Computed values

crystal  space group  system  theory  remark  result  experiment
Cu₃Pd₄Pt₂  C2/m, No. 12  -  r2SCAN  -  reflectivity at 450 nm 59 %; reflectivity at 550 nm 64 %; reflectivity at 633 nm 67 %; reflectivity at 650 nm 67 %  -
CaSb₂SrZn  Cmc2₁, No. 36  free carriers (electrons)  HSE06 + SOC  -  maximum power factor divided by relaxation time at 300 K 3.7 ×10¹⁰ W/(m K² s); maximum power factor divided by relaxation time at 600 K 10 ×10¹⁰ W/(m K² s); maximum power factor divided by relaxation time at 900 K 18 ×10¹⁰ W/(m K² s)  -
CsMnP  P4/nmm, No. 129  -  r2SCAN+rVV10  -  interlayer sliding barrier 6.70 meV Å⁻²; interlayer sliding barrier (at the harder gap if there are two) 6.70 meV Å⁻²  -
As₆O₂₄SrZr₄  R3̄, No. 148  -  r2SCAN  -  bulk modulus B0 49 GPa  -
C₄GeMoW₂  P3m1, No. 156  -0.5% biaxial strain in the (11-20) plane  mBEEF  -  electronic DOS in a window of about ±0.2 eV centered on the Fermi energy 0.503 states/eV per atom  -
nickel orthotellurate (Ni₃TeO₆)  R3, No. 146  -  r2SCANh  in its own antiferromagnetic order  net magnetic moment μ 0.00 μ_B/atom  -
Cs2PdS2  Immm  -  PBEsol  -  lowest optical phonon frequency at Γ (imaginary shown as negative) 47.50 cm^-1; one-third of the trace of the high-frequency dielectric tensor 6.165; average lattice thermal conductivity at 300 K 3.037 W/m-K; isotopically pure lattice thermal conductivity κ_pure at 300 K, averaged over x, y and z 3.062 W/m-K; isotropically averaged refractive index n(λ → ∞) 2.483  -
C₁₉H₁₄ClCuN₃O  P1̄, No. 2  -  r2SCAN+rVV10  -  calculated E_gap 1.43 eV  -
LaIn2AuO6  P-1  -  r2SCAN  -  total (electronic + ionic) dielectric constant 14.5  -
NaLiSrBr4  Cm  at 1 GPa  PET-OMAD-S (machine-learned potential)  -  lowest optical phonon frequency at Γ (imaginary shown as negative) 33.95 cm^-1  -
CrNb₂Rh  P4/mmm, No. 123  -  PBEsol  -  electronic DOS in a window of about ±0.4 eV centered on the Fermi energy 0.801 states/eV per atom  -
Br₃Cl₄CsMo₃  P3̄1c, No. 163  -  r2SCAN+U+rVV10  -  ∂Eg/∂p -13.0 meV/GPa; calculated derivative of the band gap with respect to ln V 0.19 eV; calculated volume deformation potential of the minimum direct band gap 0.17 eV; inverse volume compressibility 14.7 GPa  -
Mn2PtCu  I-4m2  -  r2SCAN  metallic, and in good metals electrons carry most of the heat  Pugh's ratio B/G 2.06; longitudinal sound velocity 4.65 km s⁻¹; S-wave velocity VS 2.52 km s⁻¹; average speed of sound 2.82 km s⁻¹; θ_Debye 350 K; κL,min 0.94 W/m-K  -
La2CrO6  C2/c  electrons  r2SCAN + SOC  The electrons are so heavy that they may hop rather than move in bands, which the calculation assumes  maximum power factor divided by relaxation time at 600 K 11 ×10¹⁰ W/(m K² s); maximum power factor divided by relaxation time at 900 K 11 ×10¹⁰ W/(m K² s)  -
Br₂FLa₂N  Ibam, No. 72  F vacancy defect  r2SCAN with HSE06 band edges  -  300 K emission peak width (FWHM) for capture of a VBM hole by the 0 charge state 0.48 eV  -
In₃P₂Sb  Cmc2₁, No. 36  (110) facet, 12.7 Å film  HISS+SOC  -  surface EA 3.76 eV  -
CsMoF4  P21/c  -  r2SCAN  -  net magnetic moment μ 0.00 μ_B/atom  -
C₂₀H₁₂FeN₈Pd  P1̄, No. 2  -  r2SCAN+rVV10  -  elastic stiffness constant C11 73.9 GPa; elastic stiffness constant C12 56.6 GPa; elastic stiffness constant C13 2.0 GPa; elastic stiffness constant C22 70.4 GPa; elastic stiffness constant C23 1.5 GPa; elastic stiffness constant C33 39.6 GPa  -
BaIrSr₃  P2₁, No. 4  (101) facet, Sr termination above Sr and Ir  r2SCAN+rVV10  -  workfunction 2.50 eV  -
Y6P3TeS2  C2/m  +3.38% shear strain between [100] and [010]  HSE06  -  calculated E_gap 0.00 eV  -
AlPd₂SrZn  I4̄m2, No. 119  -  r2SCAN  -  partial DOS of Sr 4d states at EF per eV and Sr atom 0.38; partial DOS of Pd 4d states at EF per eV and Pd atom 0.17; partial DOS of Zn 3d states at EF per eV and Zn atom 0.008; partial DOS of Al 3p states at EF per eV and Al atom 0.59  -
Al₂CoFeIr₂V₂  P4̄m2, No. 115  -  r2SCAN  -  bare conduction-electron plasma energy Ep 2.89 eV; energy of the lowest plasmon mode 20.10 eV; solar absorptivity of the opaque material 46 %; light transmittance τv of a 10 nm layer 19 %; width of the hyperbolic region 0.00 eV; average imaginary part of the interband relative permittivity (800–2500 nm) 31  -
Hf₂N₄Zr  Cmcm, No. 63  at 300 K  r2SCAN  -  κph 13 W/m-K; κ_lat without phonon-isotope scattering 13 W/m-K; lattice thermal conductivity including grain-boundary scattering (100 nm grains) 9.1 W/m-K; phonon thermal diffusivity 4.9 mm²/s; isochoric heat capacity Cv 2.63 MJ/(m³ K); specific-heat-weighted anharmonic phonon linewidth in percent of frequency 1.7  -
epsilon-FeSi  P213  -  r2SCAN  -  bulk modulus B0 197 GPa  bulk modulus = 173 GPa (B20, ultrasonic spectroscopy)